PBEsol predicts that AuIn$_2$ intermetallic in Fm$\bar{3}$m (at 3 GPa) (remark: without LO-TO splitting) has an ω$_{max}$(Γ) of 133 1/cm. PBEsol predicts that Cs2PbCl6 in Fm-3m (-2.4% biaxial strain in the (001) plane) (remark: without LO-TO splitting) has an ω$_{max}$(Γ) of 265 1/cm. HSE06 predicts that CsBrO$_3$ in R3m (remark: without LO-TO splitting) has an ω$_{max}$(Γ) of 847 1/cm. r2SCAN predicts that platinum silicide (Pt$_2$Si) in I4/mmm (biaxially strained by +1.5% in the (001) plane) (remark: without LO-TO splitting) has an ω$_{max}$(Γ) of 320 1/cm. PBEsol predicts that rubidium cadmium scandium telluride (RbCdScTe$_3$) in Cmcm (remark: without LO-TO splitting) has an ω$_{max}$(Γ) of 219 1/cm. r2SCAN gives Rb2SrTa2O7 in I4/mmm (remark: without LO-TO splitting) an ω$_{max}$(Γ) of 799 1/cm. PBEsol gives ceria (CeO$_2$) (remark: without LO-TO splitting) an ω$_{max}$(Γ) of 435 1/cm. Experimentally, it has a highest zone-centre phonon of 465 cm⁻¹ (fluorite). PBEsol gives rock-salt TiC (remark: without LO-TO splitting) an ω$_{max}$(Γ) of 540 1/cm. PBEsol gives indium aluminum nitride (InAlN$_2$) in R3m (remark: without LO-TO splitting) an ω$_{max}$(Γ) of 716 1/cm. MACE-MPA-0 (machine-learned potential) gives RuCo$_2$Ni intermetallic in P3m1 (remark: without LO-TO splitting) an ω$_{max}$(Γ) of 250 1/cm. r2SCAN predicts that Li4BN2(N3) in P2/m (remark: without LO-TO splitting) has an ω$_{max}$(Γ) of 2173 1/cm. SevenNet-0 (machine-learned potential) gives β-Sn in I41/amd (remark: without LO-TO splitting) an ω$_{max}$(Γ) of 87 1/cm. As measured, it has a highest zone-centre phonon of 125.1 cm⁻¹ (beta-Sn, body-centred tetragonal, 300 K, Raman scattering). r2SCAN gives lithium protactinium fluoride (LiPaF$_6$) in Fm$\bar{3}$m (remark: without LO-TO splitting) an ω$_{max}$(Γ) of 627 1/cm. r2SCAN gives SrAl2O4 in P21 (remark: without LO-TO splitting) an ω$_{max}$(Γ) of 898 1/cm. PBEsol gives Ru$_3$Cu intermetallic in P$\bar{6}$m2 (remark: without LO-TO splitting) an ω$_{max}$(Γ) of 285 1/cm. PBEsol predicts that rosiaite (PbSb$_2$O$_6$) (at 6 GPa) (remark: without LO-TO splitting) has an ω$_{max}$(Γ) of 664 1/cm.